First-principles data

Task: estimate the r2SCAN result for SrBe2Si2O7 (space group Pmn21).
Answer: electron density of states mass 0.46 m_e, effective density of conduction states at 300 K 7.9e+18 per cm³, distance to the next conduction band 1.19 eV, hole mass 4.1 m_e, hole density of states mass 6.5 m_e and effective density of valence states at 300 K 4.2e+20 per cm³

Q: What does r2SCAN+rVV10 shifted to the HSE06 gap give for KDy(C2O4)(SO4)·H2O (space group P21/c)?
A: The refractive index at 589 nm (at 4° from a) is 1.64, the refractive index at 589 nm (along b) is 1.66 and the refractive index at 589 nm (nearly perpendicular to the ab plane) is 1.68.

Task: estimate the r2SCAN result for rock-salt scandium monoselenide.
Answer: elastic constant (C11) 211 GPa, elastic constant (C12) 27.2 GPa and elastic constant (C44) 26.2 GPa

Q: What does r2SCAN+SOC give for holes in trigonal BaMgNa2O8P2 (space group P-3)?
A: The Seebeck coefficient at 900 K (doping 1e+18 per cm³) is 865 μV/K, the Seebeck coefficient at 900 K (doping 1e+19 per cm³) is 666 μV/K, the Seebeck coefficient at 900 K (doping 1e+20 per cm³) is 468 μV/K and the Seebeck coefficient at 900 K (doping 1e+21 per cm³) is 268 μV/K.

Task: estimate the r2SCAN result for cubic Ag3Te (space group Pm-3m).
Answer: formation energy 0.0 eV/atom

Task: estimate the r2SCAN+U result for monoclinic F9LiRb3V2 (space group C2/m).
Answer: nearest neighbours (V–F) 1.97 Å, nearest neighbours (Li–F) 2.13 Å and nearest neighbours (Rb–F) 2.86 Å

Task: estimate the r2SCAN result for monoclinic Ca2O5W(100) surface (space group C2) (terminated by O over Ca).
Answer: empty surface states below conduction bottom 0.11 eV and tensile surface stress averaged over directions 2.4 N/m

Task: estimate the r2SCAN result for monoclinic double perovskite strontium yttrium niobate.
Answer: volume 14 Å³/atom
Experiment gives it a volume of 14.05 Å³/atom (293 K, diffraction).